Calculated properties

crystal	symmetry	system	method	remark	maximum zone-center phonon frequency (no LO-TO splitting) [cm^-1]	observed
wurtzite BP	P63mc	at 1.5 GPa	vdW-DF-cx	without LO-TO splitting	820	BP (zinc blende, F-43m) at ambient pressure: highest zone-centre phonon 794 cm⁻¹ (300 K, Raman scattering)
AlRu2Nb	Fm-3m	-	PBEsol	without LO-TO splitting	308	-
Lu2Ti2O5Se2	I4/mmm	-	r²SCAN	without LO-TO splitting	858	-
KBO2 (potassium metaborate)	R-3m	-	HSE06	without LO-TO splitting	2017	-
ScYCl3	C2/m	-	r2SCAN+rVV10	without LO-TO splitting	297	-
BeZnSi2O6	R-3	-	r2SCAN+rVV10	without LO-TO splitting	1083	-
SiC	P3m1	+2% uniaxial strain along [1-100]	PBEsol	without LO-TO splitting	904	unstrained SiC (3C (zinc blende), F-43m): highest zone-centre phonon 797.5 cm⁻¹ (292 K, FTIR reflectance)
AlCu2Pt	P-3m1	-	PET-MAD-S 1.6 (machine-learned potential)	without LO-TO splitting	326	-
fluorite-type mercury difluoride	-	at a pressure of 6 GPa	PBEsol	without LO-TO splitting	265	-
CuRuTa2	P4mm	-	PBEsol	without LO-TO splitting	215	-
Ta3VN4	P-6m2	-	r²SCAN	without LO-TO splitting	652	-
LiI	P63mc	-	PET-OMAD-S (machine-learned potential)	without LO-TO splitting	297	LiI (Fm-3m): highest zone-centre phonon 144 cm⁻¹ (film, far-infrared transmission)